Calculated properties

Pb7S5Se2 in No. 166, neutral selenium vacancy, 42-atom cell by HISS -> computed widest DOS gap near the Fermi level E_F 0.705 eV, computed electronic gap between occupied and empty levels 0.705 eV
InSbSTe2 in No. 1, neutral tellurium vacancy (site 2 of 4), 30-atom cell by B3PW91 -> computed widest DOS gap near the Fermi level E_F 1.256 eV, computed electronic gap between occupied and empty levels 1.256 eV
Al2GeSiO7 in No. 9, neutral germanium-on-silicon antisite defect, 44-atom cell by DFT-HSE06 -> computed widest DOS gap near the Fermi level E_F 6.177 eV, computed electronic gap between occupied and empty levels 6.177 eV
beta-tellurium(I) iodide, selenium substitutional on tellurium (5-fold site), 1 in 12 by HSE06+D3(BJ) -> computed widest DOS gap near the Fermi level E_F 1.319 eV, computed electronic gap between occupied and empty levels 1.319 eV; vs observed: undoped TeI (β, C2/m): band gap 0.78 eV (single crystal, thermal gap from conductivity, electrical conductivity vs temperature)
YTl2InBr6 in R3, Pb substituting for Tl (site 2 of 2), 1 in 6 by DSH (remark: doubtful) -> computed widest DOS gap near the Fermi level E_F 1.958 eV
Al7P4Sb3 in No. 146, bismuth substitutional on antimony, 1 in 12 by mBJ -> computed widest DOS gap near the Fermi level E_F 1.879 eV, computed electronic gap between occupied and empty levels 1.879 eV
antifluorite dimagnesium germanide in No. 225 by DFT-HSE06 (remark: doubtful: the k-mesh, or the interpolation on it, may be too coarse) -> computed widest DOS gap near the Fermi level E_F 0.538 eV, computed electronic gap between occupied and empty levels 0.538 eV; vs observed: band gap 0.57 eV (optical indirect gap)
In5Al3P3As5 in Pm, neutral As-on-P antisite (next to 4 In), 32-atom cell by HSE12s -> computed widest DOS gap near the Fermi level E_F 1.531 eV, computed electronic gap between occupied and empty levels 1.531 eV
ZrRuI6 in No. 157 by HSE06+D3(BJ) -> computed widest DOS gap near the Fermi level E_F 2.178 eV, computed electronic gap between occupied and empty levels 2.178 eV
chalcopyrite copper aluminium disulphide, vanadium substitutional on copper, 1 in 10 by DD-RSH-CAM -> computed widest DOS gap near the Fermi level E_F 1.683 eV, computed electronic gap between occupied and empty levels 1.683 eV, net spin magnetisation per cell 4 μ_B, maximum local spin moment 2.953 μ_B; vs observed: undoped CuAlS2 (chalcopyrite, I-42d): band gap 3.5 eV (298 K)
Sr2PbSnO6 in No. 14 by DFT-HSE06 -> computed widest DOS gap near the Fermi level E_F 2.316 eV, computed electronic gap between occupied and empty levels 2.316 eV
Fr2AgBiI6 in No. 225, lead substitutional on bismuth, 1 in 4 by optB88-vdW (remark: doubtful) -> computed widest DOS gap near the Fermi level E_F 0.524 eV
In3Al2AsSb4 in No. 5, bismuth substitutional on antimony (site 3 of 4), 1 in 12 by DFT-r2SCAN -> computed widest DOS gap near the Fermi level E_F 0.443 eV, computed electronic gap between occupied and empty levels 0.443 eV
CaMgSc4O8 in No. 160, titanium substitutional on scandium (4-fold site), 1 in 16 by DD-r2SCANH (remark: doubtful) -> computed widest DOS gap near the Fermi level E_F 3.491 eV, computed electronic gap between occupied and empty levels 3.491 eV
Cd7STe6 in No. 160, neutral tellurium vacancy (site 3 of 6), 42-atom cell by DFT-PBEsol -> computed widest DOS gap near the Fermi level E_F 0.411 eV, computed electronic gap between occupied and empty levels 0.411 eV
α-plumbic oxide by DFT-HSE06 -> computed widest DOS gap near the Fermi level E_F 0.401 eV, computed electronic gap between occupied and empty levels 0.401 eV; vs observed: PbO2 (β, P42/mnm): optical gap 1.7 eV